Simulation summary

When zinc-blende ZnS is calculated with GGA-PBEsol, the average linear thermal expansion coefficient at 300 K is 6.297 ×10⁻⁶ K⁻¹, the thermodynamic Grüneisen parameter γ_th at 300 K is 0.777, the heat capacity C_p at 300 K is 45.10 J/(mol K) and the standard entropy at 298.15 K is 58.60 J/(mol K). Experiment gives ZnS (F-43m) a linear thermal expansion coefficient of 6.8 10⁻⁶/K (sphalerite), a Grüneisen parameter of -0.14 (zincblende, low-temperature limit, from thermal expansion), a heat capacity of 45.8 J/(mol K) (cubic, 300 K) and a standard entropy of 57.7 J/(mol K) (sphalerite, 298.15 K).
When β-caesium chloride (CsCl) is calculated with PET-OMAD-S (machine-learned potential), the average linear thermal expansion coefficient at 300 K is 44.47 ×10⁻⁶ K⁻¹, the thermodynamic Grüneisen parameter γ_th at 300 K is 1.903, the heat capacity C_p at 300 K is 52.98 J/(mol K) and the standard entropy at 298.15 K is 105.62 J/(mol K). Experiment gives CsCl (CsCl type, Pm-3m) a Grüneisen parameter of 2.043 (286 K). Experiment gives CsCl (Pm-3m) a linear thermal expansion coefficient of 46.3 10⁻⁶/K (293 K). Experiment gives CsCl (cubic, Pm-3m) a heat capacity of 52.46 J/(mol K). Experiment gives CsCl (α) a standard entropy of 101.18 J/(mol K) (single crystal, 298.15 K, adiabatic calorimetry).
We ran GGA-PBEsol on L12 Cu3Al and found that its average linear thermal expansion coefficient at 300 K is 14.56 ×10⁻⁶ K⁻¹, its thermodynamic Grüneisen parameter γ_th at 300 K is 2.029, its heat capacity C_p at 300 K is 95.96 J/(mol K) and its standard entropy at 298.15 K is 121.96 J/(mol K). In the lab, Cu3Al (phase not stated) shows a heat capacity of 97.24 J/(mol K) (290 to 373 K, mean over 17-100 C).
We ran PET-OMAD-S (machine-learned potential) on halite (common salt) (NaCl) and found that its average linear thermal expansion coefficient at 300 K is 37.06 ×10⁻⁶ K⁻¹, its thermodynamic Grüneisen parameter γ_th at 300 K is 1.550, its heat capacity C_p at 300 K is 50.36 J/(mol K) and its standard entropy at 298.15 K is 72.46 J/(mol K). In the lab, NaCl (Fm-3m) shows a linear thermal expansion coefficient of 40.4 10⁻⁶/K (295 K, compiled room-temperature measurements), a Grüneisen parameter of 1.63 (derived from expansion, compressibility and heat capacity), a heat capacity of 50.5 J/(mol K) (298.15 K, evaluated compilation) and a standard entropy of 72.38 J/(mol K) (298 K).
When BiMg2BaAs (C2/m) is calculated with GGA-PBEsol, the average linear thermal expansion coefficient at 300 K is 13.82 ×10⁻⁶ K⁻¹, the thermodynamic Grüneisen parameter γ_th at 300 K is 1.279, the heat capacity C_p at 300 K is 120.95 J/(mol K) and the standard entropy at 298.15 K is 195.10 J/(mol K).
We ran GGA-PBEsol on AlB2-type zirconium boride (ZrB2) and found that its average linear thermal expansion coefficient at 300 K is 4.656 ×10⁻⁶ K⁻¹, its thermodynamic Grüneisen parameter γ_th at 300 K is 1.330, its heat capacity C_p at 300 K is 48.18 J/(mol K) and its standard entropy at 298.15 K is 34.89 J/(mol K). Experimentally, it has a linear thermal expansion coefficient of 6.8 10⁻⁶/K (hexagonal, 298 to 1273 K), a heat capacity of 48.37 J/(mol K) (AlB2 type, 298 K) and a standard entropy of 35.9 J/(mol K) (298 K).
When ordered Mg0.5Zn0.5Se (P-4m2) is calculated with GGA-PBEsol, the average linear thermal expansion coefficient at 300 K is 5.719 ×10⁻⁶ K⁻¹, the thermodynamic Grüneisen parameter γ_th at 300 K is 0.600, the heat capacity C_p at 300 K is 46.76 J/(mol K) and the standard entropy at 298.15 K is 69.74 J/(mol K).
When ε-titanium(II) hydride (TiH2) is calculated with PET-OMAD-S (machine-learned potential), the average linear thermal expansion coefficient at 300 K is 11.04 ×10⁻⁶ K⁻¹, the thermodynamic Grüneisen parameter γ_th at 300 K is 2.045, the heat capacity C_p at 300 K is 28.164 J/(mol K) and the standard entropy at 298.15 K is 27.627 J/(mol K). Experimentally, it has a heat capacity of 30.12 J/(mol K) (295 K, quoted literature value) and a standard entropy of 29.7 J/(mol K) (298.15 K). Experimentally, TiH2 (Fm-3m) has a linear thermal expansion coefficient of 12.53 10⁻⁶/K (powder, 303 to 673 K, in-situ EXAFS).